Calculated properties

SrSc$_3$(BO$_3$)$_4$ (No. 155) was studied in r²SCAN (remark: without LO-TO splitting), where its top optical phonon equals 1263 cm⁻¹.

Within r2SCAN+rVV10, alpha-ZnCl$_2$ (remark: without LO-TO splitting) is found to have a top optical phonon of 307 cm⁻¹.

LaZnSn (P63/mmc) was studied in r²SCAN (remark: without LO-TO splitting), where its top optical phonon equals 185 cm⁻¹.

Within r²SCAN, In4BSb5 (Imm2) (-0.5% biaxial strain in the (001) plane) (remark: without LO-TO splitting) is found to have a top optical phonon of 525 cm⁻¹.

MoNi7 (Fm-3m) was studied in EAM (force field) (remark: without LO-TO splitting), where its top optical phonon equals 331 cm⁻¹.

CuIn$_2$PS$_2$ (No. 119) was studied in r²SCAN (remark: without LO-TO splitting), where its top optical phonon equals 333 cm⁻¹.

K$_2$PdS$_2$ (No. 36) was studied in PBEsol (remark: without LO-TO splitting), where its top optical phonon equals 327 cm⁻¹.

Within r²SCAN, AuSiAs (No. 160) (+3% uniaxial strain parallel to [11-20]) (remark: without LO-TO splitting) is found to have a top optical phonon of 479 cm⁻¹.

Within MACE-MPA-0 (machine-learned potential), Mg2Fe10As3P (C2) (remark: doubtful: it relaxed to a cell whose proportions differ from the given one's by over 8%; without LO-TO splitting) is found to have a top optical phonon of 290 cm⁻¹.

Y$_2$PbC (No. 194) was studied in HISS (remark: without LO-TO splitting), where its top optical phonon equals 514 cm⁻¹.

Li$_2$ScTlS$_2$Se$_2$ (No. 1) was studied in PBEsol (remark: without LO-TO splitting), where its top optical phonon equals 364 cm⁻¹.

Within HSE06, K$_2$Pb$_2$S$_3$ (No. 12) (remark: without LO-TO splitting) is found to have a top optical phonon of 259 cm⁻¹.

Within r²SCAN, Cd$_3$Sn (No. 221) (remark: without LO-TO splitting) is found to have a top optical phonon of 110 cm⁻¹.

ThTiO4 (I41/a) was studied in r²SCAN (remark: without LO-TO splitting), where its top optical phonon equals 756 cm⁻¹.

Zn$_2$Si (No. 225) (-2% biaxial strain parallel to (001)) was studied in PBEsol (remark: without LO-TO splitting), where its top optical phonon equals 266 cm⁻¹.

hexagonal WSi$_2$ was studied in r²SCAN (remark: without LO-TO splitting), where its top optical phonon equals 422 cm⁻¹. Experiment gives WSi2 (I4/mmm) a highest zone-centre phonon of 450 cm⁻¹ (film, Raman scattering).

RuCuTi$_2$ (No. 225) was studied in PBEsol (remark: without LO-TO splitting), where its top optical phonon equals 257 cm⁻¹.

Within PET-OMAD-S (machine-learned potential), MgMoAu$_2$ (No. 123) (remark: without LO-TO splitting) is found to have a top optical phonon of 250 cm⁻¹.

Within PET-OMAD-S (machine-learned potential), PtIr (No. 59) (remark: without LO-TO splitting) is found to have a top optical phonon of 198 cm⁻¹.

KAgZrF6 (P312) (at 5 GPa) was studied in PBEsol (remark: without LO-TO splitting), where its top optical phonon equals 583 cm⁻¹.

Within PET-OMat-S (machine-learned potential), Ni$_2$PdIn$_2$ (No. 156) (remark: without LO-TO splitting) is found to have a top optical phonon of 246 cm⁻¹.

C$_{12}$H$_2$AgCl$_2$N$_4$ (No. 13) was studied in r2SCAN+rVV10 (remark: without LO-TO splitting), where its top optical phonon equals 3192 cm⁻¹.

Within r2SCAN+rVV10, (UO$_2$)$_2$(C$_2$O$_4$)(OH)$_2$·2H$_2$O (No. 2) (remark: without LO-TO splitting) is found to have a top optical phonon of 3537 cm⁻¹.

Within r2SCAN+U, NiInGaF6 (P312) (remark: without LO-TO splitting) is found to have a top optical phonon of 510 cm⁻¹.